{"formula": "NaZn2(HPO4)(PO4)", "sg": "P-1", "case": "electron carriers", "xc": "HSE06 + SOC", "(PF/τ)_max (300 K) [×10¹⁰ W/(m K² s)]": 3.0, "(PF/τ)_max (600 K) [×10¹⁰ W/(m K² s)]": 8.3, "(PF/τ)_max (900 K) [×10¹⁰ W/(m K² s)]": 15}
{"formula": "melilite-type Ba2ZnGe2OS6", "case": "at 300 K", "xc": "DFT (r2SCAN)", "phonon thermal conductivity [W/(m K)]": 2.1, "kL (no isotope scattering) [W/(m K)]": 2.1, "phonon thermal conductivity for a grain size of 100 nm [W/(m K)]": 1.3, "thermal diffusivity due to phonons [mm²/s]": 1.4, "ρc_v [MJ/(m³ K)]": 1.47, "heat-capacity-weighted relative anharmonic linewidth (% of phonon frequency)": 2.3}
{"formula": "Y2P", "sg": "Pnma", "xc": "DFT (r2SCAN)", "reflectance at 450 nm [%]": 35, "reflectance at 550 nm [%]": 36, "reflectance at 633 nm [%]": 43, "reflectance at 650 nm [%]": 43}
{"formula": "Sc2ZrN3", "sg": "Immm", "xc": "DFT (PBEsol)", "softest optical mode frequency at q = 0 (negative if unstable) [cm⁻¹]": 217.8, "electron-phonon coupling constant λ": 0.330, "electron mean free path at 300 K [nm]": 13.54}
{"formula": "CdAl4As4S", "sg": "R3m", "xc": "Boltzmann equation in r2SCAN", "fractional contribution of intermode tunnelling to κph at T = 300 K from the phonon Boltzmann equation in r2SCAN [%]": 0.47, "κL,max/κL,min at 300 K (r2SCAN, BTE)": 2.94, "r2SCAN BTE phonon thermal conductivity κph in the direction of poorest heat conduction at 300 K [W/(m K)]": 8.72, "mean relative phonon linewidth at 300 K (BTE, r2SCAN) [%]": 0.53, "direction-averaged lattice contribution to the thermal conductivity at 300 K from Boltzmann transport theory at the r2SCAN level [W/(m K)]": 20.01, "r²SCAN κl,avg at T = 300 K and grain size d = 20 nm [W/(m K)]": 4.38}
{"formula": "Mg2ZrPt", "sg": "Cmcm", "xc": "DFT (r2SCAN)", "Zr 4d electron count per atom (filled states)": 3.4, "occupied Zr 4d band centre relative to EF [eV]": -2.02, "Pt 5d electron count per atom (filled states)": 9.2, "occupied Pt 5d band centre relative to EF [eV]": -3.99}
{"formula": "Ag2Al2S3O", "sg": "Pc", "xc": "DFT (PBEsol)", "atomic volume [A^3/atom]": 18.6}
{"formula": "Cu8InSn3S12", "sg": "P1", "case": "(101) surface", "xc": "DFT (r2SCAN)", "specific surface energy [J m-2]": 0.44}
{"formula": "Y4HfN5", "sg": "I4/m", "xc": "DFT (r2SCAN)", "formation energy [eV/atom]": -1.97}
{"formula": "Y2GeSi", "sg": "Amm2", "xc": "DFT (r2SCAN)", "unscreened intraband plasma energy [eV]": 3.78, "minimum Drude plasma frequency over polarization directions [eV]": 1.94, "lowest-energy plasmon [eV]": 15.03, "total solar absorptance of an opaque surface [%]": 52, "visible transmittance T_vis at a film thickness of 10 nm [%]": 33, "spectral extent of optical hyperbolicity [eV]": 0.47}
{"formula": "WNi4Pt4", "sg": "I4/mmm", "xc": "DFT (r2SCAN)", "total magnetic moment per atom [μ_B/atom]": 0.23}
{"formula": "In3Ga2P3As2", "sg": "R3m", "xc": "DFT (r2SCAN)", "C13 [GPa]": 36.83, "C33 [GPa]": 142.6, "C44 [GPa]": 31.59, "Voigt-Reuss-Hill Poisson ratio ν_VRH": 0.272, "Vickers hardness (empirical model) [GPa]": 5.544, "polycrystalline longitudinal sound velocity [km/s]": 4.884}
{"formula": "KPtPS4", "sg": "I4/mcm", "xc": "r2SCAN+rVV10", "calculated min. direct gap (incl. SOC) [eV]": 1.98}
{"formula": "Ba2ZnBi2", "sg": "Ibam", "case": "-1.2% uniaxial strain along [010]", "xc": "MACE-MPA-0 (machine-learned potential)", "atomic volume [A^3/atom]": 38.3, "measured": "unstrained Ba2ZnBi2 (Ibam): volume = 36.96 Å³/atom (200 K, diffraction)"}
{"formula": "TiZrVTe6", "sg": "Cm", "case": "+0.8% biaxial strain in the (001) plane", "xc": "hybrid DFT (HSE06)", "total magnetic moment per atom [μ_B/atom]": 0.20}
{"formula": "Zr5C3As2", "sg": "R-3m", "xc": "DFT (r2SCAN)", "SC gap [meV]": 0.38, "relative spread of SC gap values [%]": 46, "London penetration depth λL [nm]": 61, "coherence length ξ [nm]": 180, "renormalized Sommerfeld coefficient γ0(1 + λep) [mJ/(K² mol of formula units)]": 14, "DOS at EF summed over both spin channels [per eV per atom]": 0.40}
{"formula": "Li3PbMnO6", "sg": "P1", "xc": "r2SCAN shifted to the HSE06 gap", "long-wavelength limit of the optical refractive index n∞": 2.49, "electronic part of the relative permittivity (εel)": 6.18, "refractive index n (λ = 589 nm)": 2.43, "long-wavelength Δn": 0.479, "birefringence (λ = 589 nm)": 0.497, "absorption threshold for vertical transitions at α = 1 μm⁻¹ [eV]": 1.63}
{"formula": "K4PdAs2S8", "sg": "P-1", "xc": "r2SCAN+rVV10", "principal EFG component Vzz at the As site [×10²¹ V/m²]": 5.35, "arsenic electric field gradient (EFG) asymmetry parameter": 0.99, "magnitude of CQ(As) [MHz]": 40.3, "highest pure quadrupole resonance frequency of arsenic [MHz]": 23.2}
{"formula": "GaV2S4", "sg": "Imm2", "xc": "DFT (r2SCAN)", "resistivity–mean free path product along the worst axis [×10⁻¹⁶ Ω m²]": 240}
{"formula": "La3Rh7P4", "sg": "C2/m", "xc": "DFT (r2SCAN)", "La 5d electron count per atom (filled states)": 2.2, "occupied La 5d band centre relative to EF [eV]": -3.11, "La 4f electron count per atom (filled states)": 0.2, "occupied La 4f band centre relative to EF [eV]": -2.17, "Rh 4d electron count per atom (filled states)": 8.3, "occupied Rh 4d band centre relative to EF [eV]": -2.69}
{"formula": "C5H3CuIN3S", "sg": "P2_1/c", "xc": "r2SCAN+rVV10", "energy above hull (E_hull) [meV/atom]": 345, "E_coh [eV/atom]": 4.77, "crystal density [g/cc]": 2.64, "SOC-corrected formation energy [eV/atom]": 0.135}
{"formula": "platinum(110) (Fm-3m)/InGaO3(11-20) (P6_3/mmc) interface, coincidence cell 2", "xc": "r2SCAN+rVV10 with HSE06 band edges", "remark": "this method failed a lab check: a barrier's change between two metals on one substrate", "electron Schottky barrier [eV]": 0.416, "hole Schottky barrier [eV]": 2.88}
{"formula": "amorphous C10H26N11Si53 (2.254 g/cc)", "xc": "r2SCAN+rVV10", "remark": "a learned potential made the glass; the alloy has partly unmixed; this method failed its lab check; its conductivities tend to be low", "vibrational thermal conductivity at 100 K in the Allen–Feldman model [W/(m K)]": 0.366, "vibrational thermal conductivity at 150 K in the Allen–Feldman model [W/(m K)]": 0.496, "vibrational thermal conductivity at 200 K in the Allen–Feldman model [W/(m K)]": 0.577, "vibrational thermal conductivity at 250 K in the Allen–Feldman model [W/(m K)]": 0.628, "vibrational thermal conductivity at 400 K in the Allen–Feldman model [W/(m K)]": 0.703, "vibrational thermal conductivity at 500 K in the Allen–Feldman model [W/(m K)]": 0.725}
{"formula": "NiZr2N3", "sg": "P2_1/m", "xc": "DFT (r2SCAN)", "remark": "the magnetic order is undecided", "total magnetic moment per atom [μ_B/atom]": 0.17}
{"formula": "MoTe2O7", "sg": "P2_1/c", "case": "at 600 K", "xc": "DFT (r2SCAN)", "50% quantile of the κL-weighted phonon frequency distribution for a 100 nm grain size [cm⁻¹]": 41, "90% quantile of the κL-weighted phonon frequency distribution for a 100 nm grain size [cm⁻¹]": 441}
{"formula": "scandium bismuthide", "sg": "P6_3/mmc", "xc": "hybrid DFT (HSE06)", "calculated band gap Eg [eV]": 0.00}
{"formula": "Pt12AgGa3", "sg": "P4/mmm", "xc": "DFT (r2SCAN)", "Pt 5d projected DOS at the Fermi level (states/eV per Pt atom)": 0.97, "Ag 4d projected DOS at the Fermi level (states/eV per Ag atom)": 0.29, "Ga 4s projected DOS at the Fermi level (states/eV per Ga atom)": 0.18, "Ga 4p projected DOS at the Fermi level (states/eV per Ga atom)": 0.11}
{"formula": "AgPtTeO6", "sg": "C2/c", "xc": "a search for hops corrected in HSE06 (with a learned potential, which alone relaxed some or all structures)", "remark": "here with no correction for the supercell's size", "Em(V_O) along the lowest-barrier path (HSE06) [eV]": 1.79}
{"formula": "amorphous Ge40Sb14Te46", "xc": "r2SCAN+rVV10", "remark": "a learned potential made the glass; this method failed its lab check; its conductivities tend to be low", "κAF(300 K) [W/(m K)]": 0.165, "coefficient of thermal diffusivity at 300 K [mm²/s]": 0.128}
{"formula": "SrLaSn6", "sg": "R-3m", "xc": "DFT (r2SCAN)", "formation energy [eV/atom]": -0.46}
{"formula": "K3AlTe3", "sg": "P2_1/c", "xc": "r2SCAN+rVV10", "atomic volume [A^3/atom]": 36.9}
{"formula": "C16H24AgKN4O12", "sg": "I4/m", "xc": "r2SCAN+rVV10", "upper limit of the phonon spectrum [cm⁻¹]": 3587, "highest Γ-point LO phonon wavenumber [cm⁻¹]": 3587, "DOS-weighted average phonon frequency ωav [cm⁻¹]": 1078, "θD (from mean phonon frequency) [K]": 2068, "largest gap in the phonon spectrum [cm⁻¹]": 1262, "ZPVE [meV/atom]": 200.5}